Simulation summary

r2SCANh predicts that ZnIn₂Se₄ (No. 82) has a magnetization M of 0.00 μB per atom.
MACE-MPA-0 (machine-learned potential) predicts that GeSn9 (R3m) has an E_form of 0.02 eV per atom.
When unstrained Cu (Fm-3m) is measured, the volume is 11.83 Å³/atom (diffraction). ADP (force field) predicts that Cu (-2.25% (001) biaxial strain) has a volume of 11.6 Å3/atom.
r2SCAN with independent particles and HSE06's gap, at long wavelengths predicts that Ba₂SbO₄ (No. 12) (gap: HSE06, wavelength: 589, thickness: 500) has a static refractive index in the independent-particle approximation of 2.19 and a long-wavelength birefringence in the independent-particle approximation of 0.112.